Formula & Symmetry & Case & Functional & Remark & ΔHf [eV per atom] & experiment \\
\hline
Rh3S8 & R-3 & - & r2SCAN & - & -0.5 & - \\
Hf2NbN3 & P-3m1 & - & PBEsol & - & -1.6 & - \\
MnFe2Ni5 & Cmmm & - & PBE & doubtful: it includes the strain energy of another functional's geometry & 0.0 & - \\
Tc3Sb4As3 & Im-3m & - & r2SCAN & - & -0.1 & - \\
Ba2AuCdPb6 & Cm & - & r2SCAN & - & -0.4 & - \\
TaSb2 & C2/m & - & PBE & - & -0.1 & - \\
Pb2PtI6 & P21/c & - & r²SCAN+rVV10 & - & -0.5 & - \\
AcPt2Ge2 & I4/mmm & - & r2SCAN & - & -1.0 & - \\
defect chalcopyrite CdGa2Te4 & I-4 & - & r2SCAN & - & -0.5 & - \\
U2O3(AsO4)2 & I4/mmm & without spin polarization & r2SCAN & - & -2.3 & U2O3(AsO4)2 (phase not stated): formation enthalpy = -3426 kJ/mol (298 K) \\
OsSe2 & Pnnm & - & PW91 & doubtful: it includes the strain energy of another functional's geometry & -0.2 & OsSe2 (Pa-3): formation enthalpy = -136 kJ/mol (powder, 298 K, torsion effusion decomposition pressures) \\
NaBe4AlP4 & I-4m2 & - & r²SCAN+rVV10 & - & -0.4 & - \\
ZrCu2Si2 & I4/mmm & - & r2SCAN & - & -0.5 & - \\
ScTa3C4 & Pm-3m & - & LDA & - & -0.8 & - \\
Ho2Ge2O7 pyrogermanate & - & - & r2SCAN & - & -2.9 & - \\
Pd2Sb & I4/mmm & - & r2SCAN & - & -0.4 & - \\